First-principles data

compound; symmetry; system; method; cell volume per atom [Å^3/atom]; measured
RuCuAl2; P4/mmm; -; PET-OMat-S (machine-learned potential); 13.4; -
Cu3 Lu1 S3; R-3, #148; -; PBE; 17.3; -
δ-titanium dihydride; -; -; r2SCAN; 7.1; volume 7.25 Å³/atom (diffraction)
1T-palladium ditelluride; -; -; rev-vdW-DF2; 24.7; volume 23.90 Å³/atom (113 K, diffraction)
L12 Pt3Zn; Pm-3m; -; PBEsol; 14.5; volume 14.75 Å³/atom (diffraction)
fluorite-type AuIn2; -; -3% biaxial strain in the (001) plane; CHGNet 0.3.0 (machine-learned potential); 24.8; unstrained AuIn2 (Fm-3m): volume 22.91 Å³/atom (diffraction)
Si5 Sn3; R3m, #160; +1% biaxial strain in the (0001) plane; PET-OMat-S (machine-learned potential); 26.3; -
ZnSiO3; Imm2; -1% biaxial strain in the (010) plane; PBEsol; 8.6; unstrained ZnSiO3 (C2/c): volume 11.05 Å³/atom (diffraction)
Pd2 Rb1 Sb2; I4/mmm, #139; -; r2SCAN; 28.0; -
Al9 N7 O3; R3m, #160; -; r2SCAN; 10.1; -
Ca2 O6 Sc1 Ta1; R3, #146; -; PBEsol; 12.3; -
B4 Nb3 O16 Ta1; P-4m2, #115; -; r2SCAN; 8.9; -
B2 MgAg; Pm-3m; -; r2SCAN; 18.0; volume 18.16 Å³/atom (diffraction)
LaMgCu; P-62m; -; r2SCAN; 23.9; -
Au3 Ga1 Sb2; P-62m, #189; -; r²SCAN+rVV10; 21.9; -
Cd1 Zr1; P4/mmm, #123; -; r2SCAN; 22.0; -
Ag1 F8 Mo1; P63, #173; -; r²SCAN+U; 17.3; -
zinc(II) selenide; Fm-3m, #225; -; PET-OMAD-S (machine-learned potential); 18.3; ZnSe (F-43m): volume 22.76 Å³/atom (diffraction)
NiCoTe2; P-3m1; no spin; r2SCAN; 17.8; -
beryllium telluride; F-43m, #216; at 6 GPa; PBEsol; 20.3; -
Bi2 K2 Sr1 Zn1; I-4m2, #119; -; HSE06; 42.6; -
beta-carborundum; -; +4.5% biaxial strain in the (110) plane; EDIP (force field); 11.0; unstrained SiC (F-43m): volume 10.35 Å³/atom (diffraction)
Hg1 Na2 O2; I4/mmm, #139; -; PET-OMAD-S (machine-learned potential); 15.4; volume 15.49 Å³/atom (diffraction)
Al2 Os1; I4/mmm, #139; -0.5% biaxial strain in the (110) plane; PBEsol; 13.7; -
O4 Si1 V1; I41/amd, #141; -; r2SCAN; 9.5; -
Ni3UO6; C2/m; -; r²SCAN+rVV10; 11.1; -
Cs1 F3 H2; C2, #5; -; r2SCAN; 16.8; -
O5 Pb2 Te1; C2/c, #15; -; HSE06; 14.9; volume 14.66 Å³/atom (diffraction)
antimony tritelluride; P-3m1, #164; -; r²SCAN+rVV10; 33.4; Sb2Te3 (R-3m): volume 31.97 Å³/atom (302 K, diffraction)
Fe1 Ge1 P2; I-42d, #122; -; r2SCAN; 19.2; -
Ga2 Hf1; Imma, #74; -; r2SCAN; 17.0; Ga2 Hf1 (I41/amd): volume 17.36 Å³/atom (diffraction)
Na4 O9 P2 Sr2; I4/mmm, #139; -; r2SCAN; 14.3; -